DFT results

PBE run on aluminum contact to the (110) face of silicon through a spacer of AlP 2 planes thick finished: electron barrier height = 1.05 eV, log₁₀(midgap DOS) = 13.61 per eV and cm², W_sep = 1.79 J/m2
DFT (PBE) run on Sn6Mn6Zr [P6/mmm] finished: formation energy from the elements = -0.1 eV per atom
GW (G0W0@PBEsol) run on antifluorite K2Se finished: theoretical bandgap = 3.7 eV
DFT (PBEsol) run on PdTi [P4/mmm], on the lattice of PdCd (remark: doubtful) finished: net spin moment = 0.0 μ_B/atom
r²SCAN+rVV10 run on Ir2BiAsS2 [P2_1] finished: theoretical bandgap = 1.1 eV
hybrid DFT (HSE06) run on Ca2SnS3 [P-3m1] finished: theoretical bandgap = 2.2 eV
DFT (PBE) run on AlN [Fm-3m], (001) surface, 16.2 Å film finished: surface EA = 1.4 eV [experiment: AlN (P63mc): surface electron affinity 1.9 eV]
DFT (r2SCAN) run on inverse perovskite InTi3C (remark: without LO-TO splitting) finished: top zone-centre optical mode = 642 cm-1
DFT (r2SCAN) run on Fe3Ba8N8 [C2/m] finished: net spin moment = 0.0 μ_B/atom
PBEsol with the coupling to phonons run on PdTeSe [P2_13] finished: γ = 5.88 mJ/(mol K²)
DD-r²SCANH with spin-orbit coupling run on TlK3F4 [R3m] finished: DD-r²SCANH Eg(min. direct) − Eg(fundamental) = 0.02 eV
r²SCAN, for the best-conducting or the mean polarisation run on Al3CdSr2 [R-3m] finished: energy of the lowest-lying plasmon mode for the most conducting or the mean polarization = 11.60 eV
DFT (r2SCAN) run on SrHf2S4 [P2/m] finished: average interband ε2 from 800 to 2500 nm = 2.1, spectrally averaged (700–1350 nm) volume-normalised absorption of a small nanosphere in water = 24.5 μm² per μm³, spectrally averaged (400–700 nm) volume-normalised absorption of a small nanosphere in water = 9.0 μm² per μm³
DFT (r2SCAN) run on Cu2Ca3O4Cl2 [I4/mmm] finished: ρ = 4.00 g/cm³, energy relative to competing phases = -5 meV/atom, energy of cohesion = 4.77 eV per atom
r²SCAN+rVV10 run on Al2SrTe4 [I422] finished: mean atomic volume = 33 Å3/atom
r²SCAN+U run on CoCl2 [P4_2/nmc] finished: mean atomic volume = 25 Å3/atom [experiment: CoCl2 (R-3m): volume 21.09 Å³/atom (diffraction)]